When GeO2 (P3121) is measured, the refractive index is 1.735 (at 589 nm, along c, polarizing microscope). When GeO2 (α-quartz type, P3121) is measured, the refractive index is 1.695 (in the basal plane). r2SCAN shifted to the HSE06 gap gives α-cristobalite GeO2 (P41212) a no(589 nm) of 1.65 and a refractive index along the c axis at 589 nm of 1.68.

r²SCAN predicts that La8RuAu5 (No. 82) has a Ru-site Vzz of -21.1 ×10²¹ V/m², an asymmetry parameter of the electric field gradient at Ru of 0.00, a size of the Ru NMR quadrupolar coupling CQ of 235 MHz and a highest nuclear quadrupole resonance frequency of ruthenium of 70.4 MHz.

In the lab, ZnO (2H, P63mc) shows an electronic permittivity of 3.72. In the lab, ZnO (zincite, P63mc) shows a refractive index of 2.013 (at 589 nm). GGA-PBEsol predicts that ZnO (No. 160) (remark: doubtful) has an average high-frequency dielectric constant of 5.390 and a direction-averaged n(0) of 2.322.

r2SCAN+rVV10 predicts that a Bi2Te3/Sb2Te3 van der Waals heterostructure (remark: unreliable, as it has next to no gap) has an interlayer binding energy per unit area of 14.79 meV Å⁻² and a vdW gap width of 3.557 Å.

r²SCAN predicts that K2SnBr4 (C2/m) has an average electron effective mass of 0.64 m0.

r2SCAN+rVV10 gives a tetragonal Nb4O5(100)/cubic ZnSe(110) stack a minimum distance across the interface d_min of 1.94 Å and an interface dipole potential of -0.808 eV.

r2SCAN+rVV10 predicts that Rb2KGaBr4 (No. 10) has an average electron effective mass of 0.68 m0.

HSE gives Na3Pb2TcO6 (C2/m) a computed energy gap for one spin direction of 2.15 eV.

r²SCAN predicts that a neutral Sn vacancy in TiSn4O10 (P-1) (site 1a at 0 0 0, Sn-rich) has a defect formation enthalpy ΔHf of 10.72 eV.

strained cells' stresses (r2SCAN+rVV10) gives NbI2Br2 (Immm) (temperature: 900, carriers: holes, doping: 19) a longitudinal modulus used as AMSET input of 33 GPa.

r²SCAN predicts that La2Pt3AuSn4 (No. 115) has a ρλ figure of merit along the worst transport axis of 22.9 ×10⁻¹⁶ Ω m².

r²SCAN gives SrCa2Pd2Pt7 (No. 166) an elastic shear modulus of 64.1 GPa, a Young's modulus of 169 GPa, a Poisson's coefficient ν of 0.32, a mass per unit volume of 13 g/cm^3, a K of 153 GPa and an AU of 0.31.